DFT results

With DFT-r2SCAN, we obtain for Sc₂TcCu [No. 225] a net spin moment of 0.00 μB per atom.
Calculations on DyFe₂Ge₂ [No. 139] with DFT-r2SCAN yield an absorptive part of the interband relative permittivity at 0.5 eV of 29, an absorptive part of the interband relative permittivity at 0.75 eV of 27, an absorptive part of the interband relative permittivity at 1 eV of 27, an absorptive part of the interband relative permittivity at 1.25 eV of 26, an absorptive part of the interband relative permittivity at 1.5 eV of 24 and an absorptive part of the interband relative permittivity at 2 eV of 15.
With r2SCAN and r2SCAN+U, we obtain for CoAl3O6 [R3] (remark: signs depend on the cell's orientation) an ionic contribution to the electro-optic coefficient r33 of 0.47 pm/V, an ionic contribution to the electro-optic coefficient r13 of 1.36 pm/V, an ionic contribution to the electro-optic coefficient r11 of -0.02 pm/V, an ionic contribution to the electro-optic coefficient r22 of -0.27 pm/V, an ionic contribution to the electro-optic coefficient r41 of 0.44 pm/V and an ionic contribution to the electro-optic coefficient r51 of 0.05 pm/V.
Calculations on ordered Y₂Te₀.₅Se₂.₅ [No. 12] with DFT-HSE06 yield a theoretical energy gap of 0.83 eV.
With PBEsol+U, we obtain for Ba₅Ir₂O₁₀ [No. 20] an elastic tensor component C44 of 33.4 GPa, an elastic tensor component C55 of 36.1 GPa and an elastic tensor component C66 of 29.2 GPa.
With r2SCAN shifted to the HSE06 gap, we obtain for Sr₂TiO(PO₄)₂ [No. 9] a static refractive index n(0) of 1.82, an optical permittivity ε_opt of 3.31, a real part of the complex refractive index at 589 nm of 1.85, a long-wavelength Δn of 0.094, a 589 nm birefringence of 0.106 and an Abbe coefficient of 34.
When TeO2 (alpha-TeO2 (paratellurite), P41212) is measured, the smallest direct gap is 3.79 eV (powder, diffuse reflectance spectroscopy). With DFT-HSE06, we obtain for TeO₂ (tellurium dioxide) [No. 122] a theoretical Eg^dir of 3.31 eV.
Calculations on Na₂CaHfS₄ [No. 10] with DFT-r2SCAN yield an average QTAIM charge of Na of 0.87 e, an average QTAIM charge of Ca of 1.49 e, an average QTAIM charge of Hf of 2.29 e and an average QTAIM charge of S of -1.38 e.
Calculations on perovskite NaVF₃ with r2SCAN+U yield a net spin moment of 0.00 μB per atom.
With r2SCAN with HSE06 band edges, we obtain for Zr on Y's site in YOF [Pnma] (in the growth that favours it most) (remark: further charges may be stable) a defect formation energy with EF halfway between the VBM and CBM of -0.48 eV.
Calculations on La₃Mg [No. 123] with r2SCAN, harmonic yield a r2SCAN wavenumber of the lowest Γ-point optical phonon (negative when imaginary) of 52 cm-1, a highest Γ-point phonon frequency without LO-TO splitting (r2SCAN) of 191 cm-1, a lowest phonon frequency at cell-doubling wave vectors from r2SCAN (negative values denote imaginary modes) of -28 cm-1, a wavenumber of the largest imaginary mode at the r²SCAN level (written as negative, 0 if absent) of -28 cm-1 and a maximum phonon frequency (r2SCAN) of 194 cm-1.
Calculations on W₂Mo₂Se₃Te₅ [No. 156] ((0001) plane strained biaxially by -1.5%) with r2SCAN+rVV10 yield an energy difference ΔE with respect to the unstrained lattice of 6.329 meV per atom and a mean in-plane stress (negative in compression) of -2.846 GPa.
With DFT-r2SCAN, we obtain for Ni₃Sb [No. 221] a minimum optical phonon frequency ω_min at the Γ point (imaginary modes negative) of 149.7 cm-1.
Calculations on InNb₃N₄ [No. 221] (wavelength: 800, thickness: 10) with DFT-PBEsol yield a colour coordinate b* of 36, a CIE 1976 a,b chroma of 36, a solar absorptance αs (flat surface) of 21 %, a visible light transmission (VLT) at 10 nm film thickness of 57 %, an energy width of the hyperbolic regime of 0.00 eV and a reflectance difference between polarizations at 800 nm of 0 points.
Experimentally, LaB6 (Pm-3m) has a volume of 10.26 Å³/atom (diffraction). With BLYP, we obtain for LaB₆ (lanthanum hexaboride) [No. 221] a V/N of 10.5 A^3/atom.
With DFT-r2SCAN, we obtain for Ca₂PtAu₃Sn₄ [No. 115] a minimum gold–tin bond distance d_min of 2.63 angstrom, a minimum platinum–tin bond distance d_min of 2.70 angstrom and a minimum calcium–tin bond distance d_min of 3.44 angstrom.
With rev-vdW-DF2, we obtain for KAg2PCl6 [R3] a V/N of 30.1 A^3/atom.
Calculations on the (110) surface of Na14LiBa14N6 [Fm-3m] (ending in 2 Ba over half a plane of Na and 2 Ba) with DFT-r2SCAN yield a work function Φ of 2.33 eV.
Calculations on Mg4SiS6 [Cc] with DFT-r2SCAN yield an electron effective mass of 0.41 m₀.
Calculations on BiSnSe₂Br [No. 62] with r2SCAN+rVV10 yield a bulk modulus of 24 GPa.
With DFT-HSE06, we obtain for K₂PuCl₅ [No. 62] a theoretical energy gap of 3.43 eV.
Calculations on a substitutional P impurity at the Se site (P_Se) in GeIrSe [No. 4] (Wyckoff 2a (0.34, 0.26, 0.94), at the chemical potential limit that most favors the defect) with r2SCAN with HSE06 band edges yield a defect formation energy with EF halfway between the VBM and CBM of 0.84 eV.
With DFT-HSE06, we obtain for VWRhNi [No. 47] a bulk modulus of 278 GPa.
With r2SCAN+rVV10 shifted to the HSE06 gap, we obtain for C₁₂H₁₂N₆O₈ [No. 14] a refractive index for 589 nm light polarised at an angle of 45° to the a-axis of 1.56, a n (λ = 589 nm, E at 36° to c) of 1.93 and a refractive index for 589 nm light polarised parallel to the b-axis of 2.04.
Calculations on Au₄In₃Sn₃Sb₂ [No. 160] with DFT-HSE06 yield an E_f of -0.09 eV/atom.
With DFT-r2SCAN, we obtain for Ti2TaFe3 [P4/mmm] a Vzz at the Ti nucleus of 0.09 ×10²¹ V/m², an EFG asymmetry parameter η at the Ti site of 0.00, a magnitude of the Ti quadrupole coupling constant of 0.555 MHz, a Ti NQR frequency ν_NQR (highest line) of 0.119 MHz, a Vzz at the Ta nucleus of 7.90 ×10²¹ V/m² and an EFG asymmetry parameter η at the Ta site of 0.00.
In experiments on Zr5Pb3 (P63/mcm), the formation enthalpy is -404.8 kJ/mol (high-temperature direct synthesis calorimetry). Calculations on Zr₅Pb₃ [No. 193] with r2SCAN, corrected for spin-orbit coupling yield an E_f of -0.39 eV/atom.
Calculations on Sr₂BiSbO₆ [No. 14] with DFT-r2SCAN yield an E_f of -2.24 eV/atom.
Calculations on Y5PtIn2 [Pbam] with DFT-r2SCAN yield a width of the hyperbolic frequency range of 0.00 eV and a mean ε2 over 800–2500 nm (interband only, no Drude term) of 35.
Calculations on Sc on Mg's site in hexagonal RbMgF3 [P63/mmc] (site 2a at 0 0 0) with r2SCAN with HSE06 band edges (remark: further charges may be stable) yield a transition level ε(+/0) measured from the VBM of 7.47 eV and a transition level ε(+/0) measured down from the CBM of 1.83 eV.
With DFT-r2SCAN, we obtain for Pd₆Cu₅Sb [No. 65] a Pd 4d electron count per atom (filled states) of 9.4, a mean energy of the filled palladium 4d states measured from the Fermi level of -3.04 eV, a Cu 3d electron count per atom (filled states) of 9.8, a mean energy of the filled copper 3d states measured from the Fermi level of -2.26 eV, a Sb 5s electron count per atom (filled states) of 1.5 and a mean energy of the filled antimony 5s states measured from the Fermi level of -10.52 eV.
With DFT-r2SCAN, we obtain for ordered Sr₀.₅Ca₂.₅Mg [No. 71] a net spin moment of 0.05 μB per atom.